Simulation summary

compound, space group, system, experiment, theory, result
TiMnSi, P-62m, -, -, r²SCAN, permittivity at 633 nm (ε1) -1.4; permittivity at 633 nm (ε2) 22
Cs₂K₃IrO₆, C2/m, -, -, r²SCAN, energy of formation -1.29 eV per atom
CdHg₄Te₅, R3m, -, "Hg0.8Cd0.2Te (alloy, F-43m): band gap 0.16 eV (298 K, optical absorption)", GGA-PBEsol, calculated band gap 0.00 eV
Ba₂AuAl₇, P4̄m2, -, -, SCAN, density of states within about 0.2 eV of the Fermi level 0.357 states/eV per atom
CaMgIn, I4/mmm, "Zn substituting for Mg, 1 in 10", -, GGA-PBEsol, density of states within about 0.4 eV of the Fermi level 0.618 states/eV per atom
Rh3PdSb2, Pmc21, -, -, r²SCAN, resistivity times mean free path along worst axis 42.9 ×10⁻¹⁶ Ω m²
(0001)-oriented WMoS₄ surface, P6̄m2, "S-terminated, with Mo beneath, from the bulk band edges", -, r2SCAN+rVV10, surface electron affinity 4.40 eV
Na₂RuO₄, P2₁/c, -, -, r²SCAN, mean electron mass 4.10 electron masses
pectolite (NaCa₂Si₃O₈(OH)), -, native Si interstitial (Siᵢ), -, r2SCAN with HSE06 band edges, transition level above valence band (0/-1) 4.81 eV; transition level below conduction band (0/-1) 1.95 eV; transition level above valence band (-1/-2) 6.11 eV; transition level below conduction band (-1/-2) 0.65 eV
Nb₆RuPd, Pm3̄, -, -, r²SCAN, reflectance (450 nm) 63 %; reflectance (550 nm) 68 %; reflectance (633 nm) 69 %; reflectance (650 nm) 70 %
GeF₃, Fm3̄m, electron carriers, -, r2SCAN+SOC, Seebeck coefficient at 300 K (doping 1e+18 per cm³) -530 μV/K; Seebeck coefficient at 300 K (doping 1e+19 per cm³) -334 μV/K; Seebeck coefficient at 300 K (doping 1e+20 per cm³) -152 μV/K; Seebeck coefficient at 300 K (doping 1e+21 per cm³) -41 μV/K
2H-MoTe₂, P6₃/mmc, (0001) plane strained biaxially by +1%, unstrained MoTe2 (P63/mmc): smallest direct gap 1.03 eV (room-temperature photoluminescence), HSE, calculated smallest direct gap 1.319 eV